Simulation summary

Q: What does r2SCAN give for tetragonal AlRh5Zn4 [P4/mmm]?
A: The density is 10.05 g/cm³, the mean distance to the nearest neighbour is 2.571 Å, the lattice constant a is 2.980 Å, the lattice constant c is 14.93 Å and the mean distance from the Rh site to its 14 nearest neighbours is 2.754 Å.

Task: estimate the r2SCAN result for monoclinic hafnium titanate [P2/c].
Answer: density 7.26 g/cm³ and cohesive energy 7.28 eV/atom
In the lab, HfTiO4 (Pbcn) shows a density of 7.21 g/cm³.

Q: What does r2SCAN give for triclinic Ca6KO8 [P-1]?
A: The density is 3.00 g/cm³, the energy above competing phases is 40 meV/atom and the cohesive energy is 5.13 eV/atom.

Task: estimate the r2SCAN result for tetragonal Hf4Ni15Sn [P4/mmm].
Answer: density 11.31 g/cm³, energy above competing phases 15 meV/atom, cohesive energy 5.34 eV/atom and states at Fermi level 0.09 per eV per atom

Task: estimate the r2SCAN result for tetragonal K2NbO6Ta [P4mm].
Answer: density 5.80 g/cm³, energy above competing phases 2 meV/atom and cohesive energy 6.16 eV/atom

Task: estimate the r2SCAN result for orthorhombic La2LiSn6 [Cmm2] (no spin).
Answer: density 6.70 g/cm³, cohesive energy 3.78 eV/atom and states at Fermi level 0.23 per eV per atom

Task: estimate the r2SCAN result for SrCaTa2O6 [Pmc21].
Answer: density 7.69 g/cm³, energy above competing phases 111 meV/atom, cohesive energy 6.77 eV/atom and states at Fermi level 0.27 per eV per atom

Task: estimate the r2SCAN+U result for monoclinic Na2Ni3O5 [C2/m].
Answer: density 5.13 g/cm³, energy above competing phases 33 meV/atom and states at Fermi level 0.18 per eV per atom

Task: estimate the r2SCAN+rVV10 result for amorphous Zn62In17Ge15Ga6 oxide (remark: a learned potential made the glass).
Answer: density 5.67 g/cm³

Q: What does r2SCAN+rVV10 give for hexagonal MgNb2RuSe6 [P63/mcm]?
A: The density is 6.09 g/cm³, the energy above competing phases is 176 meV/atom, the cohesive energy is 4.66 eV/atom and the states at Fermi level is 0.31 per eV per atom.

Q: What does r2SCAN give for Sr2LaMn2O7 [I4mm] (spins alternating (110) planes)?
A: The density is 5.974 g/cm³ and the mean distance to the nearest neighbour is 2.090 Å.

Q: What does HSE06 give for arsenopyrite-type AsFeSe?
A: The density is 7.552 g/cm³, the mean distance to the nearest neighbour is 2.321 Å, the lattice constant a is 5.842 Å, the lattice constant b is 5.840 Å, the lattice constant c is 5.885 Å and the β of the conventional cell is 113.2 °.
In experiments on it, the density is 7.24 g/cm³ (arsenopyrite type, 298 K, X-ray density) and a = 5.959, b = 5.875, c = 5.998 Å (synchrotron powder X-ray diffraction, on the paper's own axes).

Task: estimate the r2SCAN result for trigonal gadolinium titanium tantalate [P312].
Answer: density 7.00 g/cm³, energy above competing phases 41 meV/atom and cohesive energy 7.17 eV/atom

Task: estimate the PBEsol result for CrB-type CaSi [Cmcm].
Answer: density 2.46 g/cm³ and states at Fermi level 0.48 per eV per atom
Experiment gives it a density of 2.39 g/cm³.

Q: What does r2SCAN give for MnGe [P213]?
A: The density is 7.40 g/cm³, the energy above competing phases is 88 meV/atom, the cohesive energy is 3.62 eV/atom and the states at Fermi level is 0.41 per eV per atom.

Q: What does r2SCAN+D4 give for rhombohedral AsBr2Hf4N4 [R-3m]?
A: The density is 8.94 g/cm³, the energy above competing phases is 27 meV/atom and the states at Fermi level is 0.11 per eV per atom.